Calculated properties

## TlSrFe2Cl8 [C2/m]
r2SCAN+U+rVV10 results
volume: 29.4 Å³/atom

## Si3Ge2Sn [P3m1], -2.4% uniaxial deformation along [0001]
HSE06 results
volume: 22.8 Å³/atom

## alunite (KAl3(SO4)2(OH)6)
HSE06 results
volume: 9.6 Å³/atom
expt.: volume = 9.42 Å³/atom (diffraction)

## FeRu3 [Pmm2]
r2SCAN results
volume: 13.1 Å³/atom

## Sc3Zr5N8 [R-3m]
LDA results
volume: 11.3 Å³/atom

## WMoC [Pca21], -1.6% uniaxial strain along [001]
MACE-MPA-0 (machine-learned potential) results
volume: 12.5 Å³/atom

## diiron silicide [P-3m1]
SevenNet-l3i5 (machine-learned potential) results
volume: 10.8 Å³/atom

## Fe2CoNi [I4/mmm]
PET-OMat-S (machine-learned potential) results
volume: 11.3 Å³/atom

## CoSb2O3At2 [P-1]
r2SCAN+rVV10 results
volume: 24.1 Å³/atom

## Sr2SnS3F2 [Pnma]
r2SCAN results
volume: 21.1 Å³/atom
expt.: volume = 20.79 Å³/atom (diffraction)

## ScMnAu4 [P4/mmm]
r2SCAN results
volume: 17.6 Å³/atom

## alpha-magnesium sesquicarbide, -1.2% (001) biaxial strain
PET-OMat-S (machine-learned potential) results
volume: 12.7 Å³/atom

## RhAs2O6 [C2/m]
r2SCAN results
volume: 10.3 Å³/atom

## LaAl3C3 [P63/mmc]
PET-MAD-S 1.6 (machine-learned potential) results
volume: 13.4 Å³/atom

## YSc4N5 [C2/m]
r2SCAN results
volume: 12.1 Å³/atom

## Au6CuPdIn2 [P3m1], superlattice with 2/2 periodicity
PBEsol results
volume: 18.9 Å³/atom

## BaSr6Zn2 [C2/m]
r2SCAN results
volume: 44.8 Å³/atom

## Hf5In2B8 [P-3m1]
r2SCAN results
volume: 12.4 Å³/atom

## Rb2SCl4IBr [I4mm]
TM results
volume: 28.9 Å³/atom

## Mn6GePo4 [P4/n]
r2SCAN+rVV10 results
volume: 26.2 Å³/atom

## Ag2CaGeCl6 [R3]
MACE-MPA-0 (machine-learned potential) results
volume: 26.1 Å³/atom

## Mg2ZnS3 [Cmc21]
r2SCAN+rVV10 results
volume: 21.4 Å³/atom

## MnCoAl [P4/nmm]
r2SCAN results
volume: 11.4 Å³/atom

## Pd12AuPb3 [P4/mmm]
PBEsol results
volume: 16.1 Å³/atom